First-principles data

Ba₃Pt₄In₄ in Immm, #71
functional: Eliashberg theory (on r2SCAN's linear response, with PBEsol's spin-orbit correction)
electronic heat capacity coefficient calculated with r2SCAN, after any correction for spin-orbit interaction: 13.12 mJ/(mol K²)
T_c (anisotropic Eliashberg, r2SCAN, any SOC correction included): 0.0 K
r2SCAN electron-phonon coupling constant λ including any spin-orbit correction: 0.36
T_c (iso. Eliashberg, r2SCAN, incl. any SOC correction): 0.0 K
twice the first moment of the Eliashberg function α²F(ω): 40.3 meV²
ω_log (r2SCAN, with any SOC correction): 8.6 meV

Zr₄NbAl₃ in C2/m, #12
functional: r2SCAN
theoretical VBM–CBM gap: 0.00 eV

ZrWSi in Fmmm, #69
functional: PET-OMat-S (machine-learned potential)
remark: without LO-TO splitting
maximum zone-center phonon frequency (no LO-TO splitting): 431 cm^-1

orthorhombic NiSi(111) grown on cubic Pd₁₆S₇(110)
functional: r2SCAN+rVV10
work of separation (WoS): 3.29 J/m2
minimum interfacial distance: 2.16 Å
work function of NiSi minus that of Pd₁₆S₇: -0.35 eV

α-V2O5 in Pmmn
functional: r2SCAN
energy of cohesion: 5.81 eV atom⁻¹
measured: cohesive energy 5.6292 eV per atom (0 K)

Y₄SnTe₂S in Imma, #74
functional: HSE06
theoretical VBM–CBM gap: 0.00 eV

Y₂Pt₃Al₄Ge in P4̄m2, #115
functional: r2SCAN
Y-4d N(E_F) per eV per Y atom: 0.87
Pt-5d N(E_F) per eV per Pt atom: 0.23
Al-3p N(E_F) per eV per Al atom: 0.43
Ge-4s N(E_F) per eV per Ge atom: 0.031
Ge-4p N(E_F) per eV per Ge atom: 0.19

KNa₄BiO₅ in C2/m, #12
functional: r2SCAN
conduction-band effective mass: 0.45 mₑ

SrFePuO6 in P-31c
functional: r2SCAN+U
ΔE_hull: 101 meV/atom
density ρ: 6.08 g/cm³

ZrSeTe in C2/m, #12, +1.6% uniaxial strain along [010], other dimensions held
functional: r2SCAN+D3(BJ)
strain energy E_s: 1.934 meV/atom
applied uniaxial stress (σ > 0 for tension): 1.421 GPa

Fe₂Co₃ in I4/mmm, #139
functional: r2SCAN
remark: not an altermagnet
transport spin polarization for the optimal current direction: 0.00 %
largest altermagnetic splitting between spin-up and spin-down bands: 0.00 eV
average altermagnetic spin splitting: 0.000 eV

BaCuBi in P6̄m2, #187
functional: LDA
average volume per atom: 28.8 Å³/atom
measured: BaCuBi (P63/mmc): volume 30.43 Å³/atom (diffraction)

ThRu₂Si in Cmcm, #63, (010) slab
functional: RPBE
RPBE molecular adsorption energy of N₂: -0.86 eV

La2Pd3Ge4Si in P-4m2
functional: r2SCAN
average volume per atom: 19.5 Å³/atom

SrAgSeF in P4/nmm, #129
functional: r2SCAN
dE_g/dP: 44.3 meV/GPa
theoretical ∂E_g/∂(ln V): -2.58 eV
theoretical rate of change of the minimum vertical gap with the natural logarithm of volume: -2.58 eV
B: 58.2 GPa

BaSr2TeO6 in P21/c
functional: r2SCAN
average QTAIM atomic volume of Ba: 23.6 Å3
average QTAIM atomic volume of Sr: 17.3 Å3
average QTAIM atomic volume of Te: 8.6 Å3
average QTAIM atomic volume of O: 15.4 Å3

AgIn₈ in I4/mmm, #139, at 2 GPa
functional: r2SCAN
unit-cell parameter a: 9.797 Å
c-axis length: 4.493 Å
density ρ: 7.904 g/cm³
mean NN distance: 3.164 Å

Cd5TeSe4 in P3m1
functional: r2SCAN+rVV10 and r2SCAN
conduction-band Fröhlich electron–phonon coupling constant: 0.355
binding energy of the electron polaron: 8.7 meV
electron polaron effective mass: 0.10 mₑ

Pt₂ZnGa₂ in P4/mbm, #127, (100) slab, 13.9 Å film
functional: optPBE-vdW
density of electronic states g(E) within roughly 0.2 eV on either side of the Fermi level: 0.374 states/eV per atom

Ru3Pd3Ge2Si in P-6
functional: MS-PBEl
remark: doubtful: it includes the strain energy of another functional's geometry
E_f: -0.25 eV atom⁻¹

SrNiSn₃ in I4mm, #107
functional: r2SCAN
root-mean-square displacement of Sr along one axis at 298 K: 0.115 Å
root-mean-square displacement of Ni along one axis at 298 K: 0.096 Å
root-mean-square displacement of Sn along one axis at 298 K: 0.099 Å

KAlTe₂ in I4/mcm, #140
functional: G₀W₀@r2SCAN (with r2SCAN's spin-orbit coupling added)
minimum vertical band gap from one-shot GW with spin-orbit coupling: 3.13 eV
smallest vertical gap minus band gap by single-shot GW including spin-orbit effects: 0.20 eV

K₃ReO₂(CN)₄ in P1̄, #2
functional: r2SCAN
high-frequency dielectric constant: 2.50
ionic dielectric constant ε_ion: 2.58
refraction index: 1.58
birefringence: 0.109
below-gap reflectance: 0.051
electronic dipole polarizability: 21.3 Å³ per formula unit

CuInSnSe₄ in I4̄, #82, at 600 K
functional: r2SCAN+rVV10
κ_L along a in a single 100 nm grain: 1.1 W/(m K)
phonon thermal conductivity in the b direction inside one 100 nm grain: 1.1 W/(m K)
lattice contribution to the thermal conductivity along c within one grain of size 100 nm: 1.5 W/(m K)

Cu3AsS4 in Pmn21
functional: r2SCAN
vib. free energy (50 K): 37 meV/atom
vib. free energy (100 K): 33 meV/atom
vib. free energy (200 K): 16 meV/atom
vib. free energy (298 K): -11 meV/atom
vib. free energy (600 K): -137 meV/atom
vib. free energy (1000 K): -362 meV/atom

Sc3CoCu2 in P4/mmm
functional: r2SCAN
density of electronic states g(E) within roughly 0.2 eV on either side of the Fermi level: 0.617 states/eV per atom
spin polarisation near the Fermi level: 11.52 %
maximum local spin moment: 1.264 μB

struvite-type TlMgAsO₄·6H₂O
functional: r2SCAN
refractive index for light polarized along the a axis: 1.617
n_b: 1.624
n (E ∥ c): 1.626

(V₀.₈₇₅Ru₀.₁₂₅)₂O₅ in Pmmn, #59, random solid solution
functional: HSE06
theoretical VBM–CBM gap: 2.05 eV

LiUI₆ in C2, #5
functional: r2SCAN+rVV10
ΔE_hull: 7 meV/atom
atomisation energy per atom: 3.07 eV atom⁻¹
density ρ: 5.27 g/cm³
formation energy with SOC: -1.035 eV atom⁻¹

C₁₂OBr₁₀ in P1̄, #2
functional: r2SCAN+rVV10
electron effective mass for density of states calculations: 0.80 mₑ
CB effective density of states at 300 K: 1.8e+19 per cm³
CB1–CB2 separation: 0.25 eV
hole effective mass m_p*: 5.6 mₑ
hole density-of-states effective mass: 4.9 mₑ
effective valence band density of states (300 K): 2.7e+20 per cm³

Ta₂ZrAsP₂ in Amm2, #38
functional: r2SCAN
electron-phonon coupling parameter: 0.480
mean free path of electrons at 300 K: 3.088 nm

Cr(110) in contact with Hf-terminated orthorhombic perovskite-structured SrHfO₃(010)
functional: r2SCAN+rVV10
interfacial distance: 1.62 Å